| compound | symmetry | system | method | remark | highest Γ-point phonon frequency [1/cm] | expt. |
|---|---|---|---|---|---|---|
| 2H-SiC | - | under 4 GPa | PBEsol | without LO-TO splitting | 845 | SiC (3-layer polytype, F-43m) at ambient pressure: highest zone-centre phonon = 795 cm⁻¹ (Raman) |
| N1 Sb1 Zn3 | Pm-3m | - | PBEsol | without LO-TO splitting | 343 | - |
| Li1 P1 Zn1 | F-43m | under 4 GPa | PBEsol | without LO-TO splitting | 409 | Li1 P1 Zn1 (F-43m) at ambient pressure: highest zone-centre phonon = 363 cm⁻¹ (Raman scattering) |
| N3 Th1 V1 | Ima2 | - | r2SCAN | without LO-TO splitting | 891 | - |